SiOTe (P2₁/c) | r2SCAN+rVV10 | enthalpy of formation -1.42 eV per atom
BaGe2Br6 (C2/m) | r2SCAN+rVV10 | enthalpy of formation -1.18 eV per atom
C16 Zr₂Ni | r²SCAN | enthalpy of formation -0.30 eV per atom [measured: formation enthalpy -93.5 kJ/mol (by direct synthesis calorimetry)]
Zr₂Pd (I4/mcm) | r²SCAN | enthalpy of formation -0.48 eV per atom
witherite (BaCO₃) (Pnma) | GGA-PBE | enthalpy of formation -2.29 eV per atom [measured: formation enthalpy -1213 kJ/mol, or -2.5144 eV/atom (witherite, 298 K)]
Nb₂Ru₅CuB₂ (P4/mbm) | r²SCAN | enthalpy of formation -0.36 eV per atom
Pb2GeSn (P3m1) | r²SCAN | enthalpy of formation 0.20 eV per atom
NiAs-type SnCu | r²SCAN | enthalpy of formation 0.01 eV per atom
MoRuCo (Amm2) | MACE-MPA-0 (machine-learned potential) | enthalpy of formation 0.07 eV per atom
BaAuScTe₃ (C2/m) | r2SCAN+rVV10 | enthalpy of formation -1.23 eV per atom
CoAgAu5 (R3m) | SevenNet-0 (machine-learned potential) | enthalpy of formation 0.12 eV per atom
CsAg₅Te₃ (P4₂/mnm) | GGA-PBEsol | enthalpy of formation -0.27 eV per atom
Zr₂Nb₂C₃As (P6₃/mmc) | GGA-PBEsol | enthalpy of formation -0.83 eV per atom
NdPd₂Pb₂ (I4/mmm) | mBEEF (remark: not the ground state; doubtful) | enthalpy of formation -0.60 eV per atom
K₂LiMoO₃F₃ (R3) | HSE | enthalpy of formation -2.51 eV per atom
Fe₆IrAl (R3̄m) | r²SCAN | enthalpy of formation -0.16 eV per atom